MgTi2O5 (Cmcm): theory against experiment

Heat capacity at 300 K. Calculations give 152.8 J/(K mol MgTi2O5) with PET-OMat, quasi-harmonic to first order, at constant pressure, on a structure that the potential relaxed and DFT didn't, by a learned potential and 146.4 J/(K mol MgTi2O5) with a learned potential, quasi-harmonic to first order, at constant pressure, without any electrons' part, on a structure that the potential relaxed and DFT didn't. Experiment gives 146.65 J/(mol K) (heat capacity, 298 K), 147 J/(mol K) (heat capacity, 298.15 K) and 146.86 J/(mol K) (heat capacity, 298 K, low-temperature calorimetry).

Thermal expansion at 300 K. Calculations give 6.6 10⁻⁶/K with a learned potential, quasi-harmonic to first order, on a structure that the potential relaxed and DFT didn't and 9 10⁻⁶/K with PET-OMat, quasi-harmonic to first order, on a structure that the potential relaxed and DFT didn't, by a learned potential. Measurements give 8.22 10⁻⁶/K (298 to 773 K), 10 10⁻⁶/K (polycrystal, 99.9% dense, 323 to 1273 K, thermomechanical analysis) and 10.2 10⁻⁶/K (pseudobrookite, 298 to 873 K, in situ neutron powder diffraction).